Compound, Symmetry, Case, Functional, Remark, Result, experiment
ScHfCo2, Fm-3m, -, DFT-r2SCAN, -, average Sc Bader charge 1.48 e; average Hf Bader charge 1.30 e; average Co Bader charge -1.39 e, -
Ta4Se3S5, Cm, "Cm configuration, 50% heteroatomic pairs", TM, -, computed E_gap 0.00 eV, -
La3IrNi2Sn3(10-10), P-62m, 6.4 Å slab, DFT-PBEsol, -, specific surface energy 1.24 J/m2, -
TeAsCl, P3m1, -, HSE06+D3, -, computed lowest direct bandgap 1.827 eV, -
La6AuS5, C2/m, -, r2SCAN+rVV10, -, "ε″ (interband, 3 eV) 4.2; ε″ (interband, 5 eV) 4.7", -
SrRuZn3, Pm-3m, -, DFT-r2SCAN, -, EFG tensor eigenvalue Vzz for Sr 0.00 ×10²¹ V/m²; EFG tensor eigenvalue Vzz for Ru 0.00 ×10²¹ V/m²; EFG tensor eigenvalue Vzz for Zn -9.62 ×10²¹ V/m²; Zn quadrupolar asymmetry parameter ηQ 0.00; abs(CQ) for Zn 28.4 MHz; maximum zinc nuclear quadrupole resonance (NQR) frequency 8.51 MHz, -
MgRhIr2, Imm2, -, DFT-r2SCAN, -, mean atomic volume 14.3 Å3/atom, -
Zr6Bi2Sb, P-62m, -, DFT-r2SCAN, "metallic, and in good metals electrons carry most of the heat", bulk-to-shear modulus ratio 3.00; longitudinal elastic wave velocity (vl) 4.28 km s⁻¹; sound velocity vT (shear mode) 2.06 km s⁻¹; Debye sound velocity vD 2.31 km s⁻¹; Debye temp. 240 K; lower limit of lattice thermal conductivity 0.57 W/(m K), -
Ga2Ge7, Cmc21, -, DFT-r2SCAN, -, E_f 0.05 eV/atom, -
Zr12Al5InN6, P-62m, -, DFT-r2SCAN, -, lattice parameter along the a axis 5.627 angstrom; cell parameter along the c axis 14.51 angstrom; theoretical density 5.961 g/cm3; mean nearest-neighbour distance 2.447 angstrom, -
PbSbO2Cl, Cmcm, T/K = 300, DFT-r2SCAN, -, heat-carrier mean free path (median) 5.4 nm; median phonon group velocity (heat-carrying modes) 1.8 km s⁻¹; median τph (heat carriers) 4.2 ps, -
Li8CeO6, R-3, -, r2SCAN shifted to the HSE06 gap, -, refractive index at 589 nm (E ⊥ c) 1.79; nc(589 nm) 1.84, -
1L SnS in contact with Ca2N, -, -, r2SCAN+rVV10, the sheet didn't stay whole, unrelaxed separation energy per unit area 2.262 J/m2; monolayer–substrate separation 2.718 angstrom; contact work function 3.595 eV; E_vac(with sheet) − E_vac(without sheet) 0.420 eV, -
HfCoNiAl, F-43m, -, DFT-r2SCAN, -, net magnetization 0.50 μ_B/atom, -
Y6Mg5Bi, Immm, -, DFT-r2SCAN, -, volume-normalized absorption cross section of a small nanosphere in water (400–700 nm) 18 μm²/μm³; volume-normalized absorption cross section of a small nanosphere in water (700–1350 nm) 4.7 μm²/μm³, -
CrBO3, R-3c, -, r2SCAN+U, -, mean atomic volume 8.7 Å3/atom, volume 8.59 Å³/atom (diffraction)
Ag3Sn, Fm-3m, -, r2SCAN-L, -, mean atomic volume 19.5 Å3/atom, Ag3Sn (Pmmn): volume 18.49 Å³/atom (diffraction)
CoIrGe2, P21, -, DFT-r2SCAN, -, E_f -0.10 eV/atom, -
BaNb(BO3)2, R-3, -, DFT-r2SCAN, -, ΘCW -4.2 K, -
Sc6RhPd5, Cmmm, -, DFT-r2SCAN, -, average Sc Bader charge 1.59 e; average Rh Bader charge -1.78 e; average Pd Bader charge -1.56 e, -
4H-SiC/a-Hf0.9Al0.1O1.19N0.51 interface, -, -, r2SCAN with hybrid band edges, a learned potential made the glass, ΔEv (semiconductor relative to the insulator) 0.991 eV, -
LaY15O24, C2, p-type carriers, r2SCAN+SOC, "The holes are so heavy that they may hop rather than move in bands, which the calculation assumes", thermopower S with 1e+18 carriers/cm³ at room temperature 730 uV/K; thermopower S with 1e+19 carriers/cm³ at room temperature 532 uV/K; thermopower S with 1e+20 carriers/cm³ at room temperature 334 uV/K; thermopower S with 1e+21 carriers/cm³ at room temperature 142 uV/K, -
MgCd2O3, Cmc21, -, r2SCAN's bands fitted to HSE06's (with spin-orbit coupling), -, bandgap of the input band structure (HSE06 with SOC) 2.25 eV, -
C17H11NdO11, P-1, -, r2SCAN+rVV10, -, hole mass 9° off [01−1] 4.5 m₀; effective hole mass along a direction 21 degrees from the crystallographic b axis 17 m₀; hole effective mass at 4° from the normal to the bc plane 39 m₀, -
BaGdCl5, C2/c, -, DFT-HSE06, -, computed E_gap 5.23 eV, -
CoRh2Pt, P4/mmm, -, DFT-r2SCAN, -, "plasma energy 6.86 eV; rms Fermi velocity ⟨v_F²⟩^(1/2) 5.48 ×10⁵ m/s; product of resistivity and mean free path 6.28 ×10⁻¹⁶ Ω m²; ωp,min 6.55 eV; ħω_p (max) 7.44 eV; ρλ along the most favorable axis 5.37 ×10⁻¹⁶ Ω m²", -
HgSn3Te3Se, Amm2, -, DFT-PBEsol, -, ΘD (elastic) 166.3 K, -
Ti3Mn4Ge4, Immm, -, DFT-r2SCAN, -, EFG tensor eigenvalue Vzz for Mn -2.47 ×10²¹ V/m²; Mn quadrupolar asymmetry parameter ηQ 0.96; abs(CQ) for Mn 19.7 MHz; maximum manganese nuclear quadrupole resonance (NQR) frequency 5.25 MHz, -
HoCoGe3, Cmmm, -, r2SCAN with the coupling to phonons, -, r2SCAN Sommerfeld coefficient 10.05 mJ/(mol K²), -
HgCl (mercury(I) chloride), I4/mmm, -, r2SCANh, -, computed E_gap 3.64 eV, band gap 3.5 eV
BiPd2O4, P-1, electrons, HSE06+SOC, -, peak relaxation-time-normalized power factor at room temperature 12 ×10¹⁰ W/(m K² s); peak relaxation-time-normalized power factor at 600 K 27 ×10¹⁰ W/(m K² s); peak relaxation-time-normalized power factor at 900 K 34 ×10¹⁰ W/(m K² s), -
Ba4Bi3FeO12, Im-3m, -, r2SCAN+U, -, mean atomic volume 15.4 Å3/atom, -